{"formula": "N2S3Cl2", "sg": "P21", "xc": "r2SCAN+SOC", "r2SCAN E_g w/ SOC [eV]": 1.71}
{"formula": "monoclinic C8H10N2O2", "sg": "P21", "xc": "r2SCAN+SOC", "r2SCAN E_g w/ SOC [eV]": 4.16}
{"formula": "triclinic C13H10BrClN2PdS", "sg": "P-1", "xc": "r2SCAN+SOC", "r2SCAN E_g w/ SOC [eV]": 1.57}
{"formula": "LiAgGa2Se4", "sg": "I-4", "xc": "r2SCAN+SOC", "r2SCAN E_g w/ SOC [eV]": 1.72, "expt.": "Li0.5Ag0.5GaSe2 (alloy, I-42d): band gap = 2.2 eV"}
{"formula": "NaCaBeSi2O6F", "sg": "P212121", "xc": "r2SCAN+SOC", "r2SCAN E_g w/ SOC [eV]": 6.19}
{"formula": "rhombohedral AcHBrCl", "sg": "R3m", "xc": "r2SCAN+SOC", "r2SCAN E_g w/ SOC [eV]": 4.83}
{"formula": "NaTl2InBr4", "sg": "P2/m", "xc": "r2SCAN+SOC", "r2SCAN E_g w/ SOC [eV]": 1.46}
{"formula": "FrH2AsO4", "sg": "Fdd2", "xc": "r2SCAN+SOC", "r2SCAN E_g w/ SOC [eV]": 4.63}